First-principles data

At the EAM (force field) level, AgPtCuAl [No. 123] (1 + 1 superlattice) shows an elastic stiffness c44 of 66.42 GPa, a polycrystalline Poisson's ratio ν (Hill average) of 0.332, a speed of sound (longitudinal, polycrystalline) of 4.286 km/s, a polycrystalline shear wave velocity of 2.150 km/s and a Debye characteristic temperature from elastic data of 292.7 K. At the r2SCAN meta-GGA level, LiCd2SbTe [No. 115] shows a formation enthalpy of -0.44 eV atom⁻¹. According to HSE06@PBE, T2-MgAl2C2 (-2% uniaxial strain along [11-20]) has a calculated direct band gap of 3.810 eV. At the PET-OMAD-S (machine-learned potential) level, sphalerite ZnTe (+3% biaxial strain in the (001) plane) shows a cell volume per atom of 28.7 Å^3/atom. Measurements on unstrained ZnTe (F-43m) find a volume of 28.08 Å³/atom (diffraction). At the r2SCAN+rVV10 level, ErCoSi2 [No. 141] shows a cell volume per atom of 15.6 Å^3/atom. According to diffusion Monte Carlo on cohesion (with LDA's fixed nodes, against r2SCAN), Na2ZrCl6 [No. 14] has a DMC correction to the cohesive energy of 0.07 eV atom⁻¹. According to VASP (PBEsol with hybrid band edges), ZnTe (dopant: Cu, doping density: 10^16.7/cm³, growth: 700 °C at anion share 1) has a log10 of the free hole concentration p in cm⁻³ of 16.89, an acceptor binding energy of 0.109 eV, a log₁₀ of the concentration of compensating charges in cm⁻³ of 13.35, a common logarithm of the solubility per cubic centimeter of 19.34 and a μ − μ_sat of -0.839 eV. At the GGA-PBEsol level, GePdSi [No. 129] (remark: without LO-TO splitting) shows a highest optical phonon frequency at Γ of 409 cm^-1. According to r2SCAN meta-GGA, Cs3Bi2I6Cl3 [P-3m1] has a cell volume per atom of 43.5 Å^3/atom. At the r2SCAN+rVV10 level, RbMg2Mn2As3 [P4mm] shows a maximum on-site magnetic moment of 4.05 Bohr magnetons, a saturation magnetisation μ_0M_s of 0.00 T and an E(lowest non-FM order) − E(FM) of -358 meV per magnetic atom. According to r2SCAN meta-GGA, Zn2GeS4 [No. 82] has a net magnetic moment μ of 0.00 Bohr magnetons per atom. At the r2SCAN meta-GGA level, K2Na(SCN)3 [No. 146] shows a cell volume per atom of 22.3 Å^3/atom. At the time-dependent LDA level, BiCl3 [P63/m] shows a position of the main maximum of −Im(1/ε) in TD-DFT of 19.0 eV. According to HSE06 hybrid DFT, TcSBr [No. 119] has a calculated bandgap energy of 0.84 eV. At the GGA-PBEsol level, WMo [No. 129] shows a resistivity–mean free path product in the basal plane of 7.494 10⁻¹⁶ Ω m² and a c-axis resistivity–mean free path product of 7.818 10⁻¹⁶ Ω m². At the DD-r2SCANH with spin-orbit coupling level, Ba3Cu2S2F4 [No. 69] shows a calculated bandgap energy of 3.98 eV. At the GGA-PBE level, cubic Zr2C [Fd-3m] shows a cell volume per atom of 17.4 Å^3/atom. According to r2SCAN meta-GGA, RuIrInSn3 [R3m] has a calculated density of 9.95 g/cm3, a formation energy ΔE_cp relative to the most competing phases of 87 meV/atom, a cohesive energy (E_coh) of 4.42 eV atom⁻¹ and a DOS at the Fermi level of 0.70 per eV per atom. According to r2SCAN+rVV10, zinc-blende CuCl has a calculated density of 4.36 g/cm3 and a cohesive energy (E_coh) of 3.30 eV atom⁻¹. Measurements on it find a density of 4.136 g/cm³ (nantokite, synthetic) and a cohesive energy of 143 kcal/mol. At the WC level, TaNb [No. 129] shows a D(E) averaged from about 0.2 eV below to about 0.2 eV above E_F of 1.338 states/eV per atom and a Fermi-surface average of v_F of 5.214 10⁵ m/s. At the DFT-LDA level, AlN [No. 194] shows a cell volume per atom of 14.8 Å^3/atom. Measurements on AlN (P63mc) find a volume of 10.43 Å³/atom (diffraction). At the r2SCAN meta-GGA level, Rb2SrBeI6 [No. 15] shows a net magnetic moment μ of 0.00 Bohr magnetons per atom. According to RPBE, KTiS2 [No. 164] has a D(E) averaged from about 0.2 eV below to about 0.2 eV above E_F of 0.811 states/eV per atom and a Fermi-surface average of v_F of 2.328 10⁵ m/s. According to r2SCAN+rVV10 with independent particles and HSE06's gap, at long wavelengths, Tl2SrCl4 [I4/mmm] (gap: HSE06, wavelength: 589, thickness: 500) has an independent-particle refractive index in the long-wavelength limit of 2.00 and a long-wavelength birefringence in the independent-particle approximation of 0.020.